{"compound": "AlB2-type YB2", "space_group": "P6/mmm, no. 191", "system": "-2.4% biaxial strain in the (0001) plane", "method": "GGA-PBE", "density of states within about 0.2 eV of the Fermi level [states/eV per atom]": 0.347, "mean Fermi velocity [10⁵ m/s]": 6.015, "Drude plasma energy (mean over directions) [eV]": 5.458, "Drude plasma energy (in the basal plane) [eV]": 5.737, "Drude plasma energy (along c) [eV]": 4.854, "resistivity times mean free path, ρλ (mean over directions) [10⁻¹⁶ Ω m²]": 10.48}
{"compound": "Ba4KSb3O", "space_group": "I4/mcm, no. 140", "method": "r2SCAN+rVV10", "formation energy [eV/atom]": -1.58}
{"compound": "HgAgTeBr", "space_group": "Pbam, no. 55", "method": "r2SCAN+rVV10", "volume [Å³/atom]": 30.4}
{"compound": "Fe5Ti2", "space_group": "P6/mmm, no. 191", "system": "double counting: fixed, kelvin: 600", "method": "PBEsol+DMFT at 600 K with a fixed double counting, paramagnetic", "paramagnet's gap by DMFT [eV]": 0.0, "mass enhancement by DMFT": 2.6, "electronic heat capacity coefficient γ by DMFT, per formula unit [mJ/(mol K²)]": 107.6, "paramagnet's largest lasting local moment along one axis by DMFT [μB]": 1.3, "largest instantaneous local moment along one axis by DMFT [μB]": 2.20}
{"compound": "MnNa2I2Br2", "space_group": "Cmmm, no. 65", "method": "r2SCAN+U", "hole mass in the lightest direction [mₑ]": 0.34, "holes' distance to the next band at their edge [eV]": 0.62}
{"compound": "AlZn4Sr", "space_group": "Cmmm, no. 65", "method": "r2SCAN, from the optical spectrum", "plasma energy of the free electrons [eV]": 5.79}
{"compound": "ordered Mg0.5Zn0.5O", "space_group": "I-42d, no. 122", "method": "GGA-PBEsol", "formation energy [eV/atom]": -2.09}
{"compound": "GaMo4CP2", "space_group": "P-3m1, no. 164", "method": "SevenNet-0 (machine-learned potential)", "lowest optical phonon at the zone centre (negative if imaginary) [cm⁻¹]": 67.90}
{"compound": "PdFe2Li3F12", "space_group": "Cmm2, no. 35", "method": "r2SCAN+U", "spin polarisation of a current along its best direction [%]": 0.0, "largest altermagnetic splitting [eV]": 0.00, "mean altermagnetic splitting [eV]": 0.000}
{"compound": "K2CoVO4(OH)", "space_group": "P21", "method": "r2SCAN+U", "density [g/cm³]": 2.81, "energy above competing phases [meV/atom]": 19}
{"compound": "Co2Ti3H10", "space_group": "I4/mmm, no. 139", "method": "r²SCAN", "net magnetic moment [μB/atom]": 0.00}
{"compound": "Ni2Ta3C3", "space_group": "I4/mmm, no. 139", "method": "r²SCAN", "volume [Å³/atom]": 11.2}
{"compound": "ordered Hg0.5Cd0.5S0.75Se0.25", "space_group": "P3m1, no. 156", "system": "-1% biaxial strain in the (11-20) plane", "method": "DFT-LDA", "energy relative to the unstrained cell [meV/atom]": 1.184, "mean in-plane stress, positive in tension [GPa]": -0.751}
{"compound": "Y2C", "space_group": "R-3m, no. 166", "system": "+1.5% uniaxial strain along [0001]", "method": "GGA-PBEsol", "calculated band gap [eV]": 0.00, "experimental value": "unstrained Y2C (R-3m): band gap = 0 eV (metallic, no gap)"}
{"compound": "HfNb3GaC3", "space_group": "P3m1", "method": "r2SCAN, from the Fermi surface", "mean plasma frequency [eV]": 0.92}
{"compound": "BiSbSeTe2", "system": "free-standing 2D crystal, two layers, parallel, Te over Te", "method": "PBE+D3(BJ)", "binding energy of the two layers [J/m²]": 0.243}
{"compound": "V2Co3O8", "space_group": "R-3m, no. 166", "method": "PBE+U", "density [g/cm³]": 4.55, "experimental value": "V2Co3O8 (orthorhombic, Cmce): density = 4.7 g/cm³"}
{"compound": "BiMg7", "space_group": "P-6m2, no. 187", "method": "r²SCAN", "density [g/cm³]": 3.37, "energy above competing phases [meV/atom]": 67, "cohesive energy [eV/atom]": 1.82, "states at Fermi level [per eV per atom]": 0.38}
{"compound": "rock-salt RbI", "space_group": "Fm-3m", "method": "DFT-LDA", "volume [Å³/atom]": 44.8, "experimental value": "volume = 49.21 Å³/atom (diffraction)"}
{"compound": "YTh3C3O", "space_group": "Pm-3m", "method": "r²SCAN", "net magnetic moment [μB/atom]": 0.00}
{"compound": "SrMg2Sb2", "space_group": "P-3m1", "system": "+2% biaxial strain in the (0001) plane", "method": "r²SCAN", "volume [Å³/atom]": 31.3, "experimental value": "unstrained SrMg2Sb2 (P-3m1): volume = 29.96 Å³/atom (diffraction)"}
{"compound": "Ge: germanium with 2 C and 1 N added, and 4 Ge removed, in charge state −1, structure a47500", "method": "PBEsol", "energy from the start [eV]": -0.73}
{"compound": "Al3Ga2InN6", "space_group": "P3m1, no. 156", "method": "GGA-PBEsol", "mean electron effective mass [m_e]": 0.25}
{"compound": "Pb3SrTe4", "space_group": "Pm-3m, no. 221", "method": "WC", "calculated band gap [eV]": 0.79}
{"compound": "B2 TcTi", "method": "anisotropic Eliashberg theory in PBEsol", "superconducting temperature by anisotropic Eliashberg theory [K]": 0.7}
{"compound": "Rh2Ba", "space_group": "Fd-3m, no. 227", "method": "r2SCAN+SOC", "volume [Å³/atom]": 20.2}
{"compound": "Ta2Sr2O7", "space_group": "Cmcm, no. 63", "method": "HSE", "formation energy [eV/atom]": -3.15}
{"compound": "AuCu3-type Pd3Mg", "method": "GGA-PBEsol", "remark": "doubtful", "mean Fermi velocity [10⁵ m/s]": 3.556}
{"compound": "ZrSiC2", "space_group": "R3m", "system": "at 20 GPa", "method": "DFT-LDA", "volume [Å³/atom]": 11.7}
{"compound": "1T''-NbTe2", "method": "r2SCAN+D4", "volume [Å³/atom]": 26.9, "experimental value": "volume = 26.20 Å³/atom (diffraction)"}
{"compound": "MgNaSb", "space_group": "P4/nmm, no. 129", "method": "r2SCAN+rVV10", "calculated Kane energy of the transition across the least direct gap [eV]": 0.57}
{"compound": "HfB4", "space_group": "P4/mbm, no. 127", "method": "GGA-PBE", "net magnetic moment [μB/atom]": 0.00}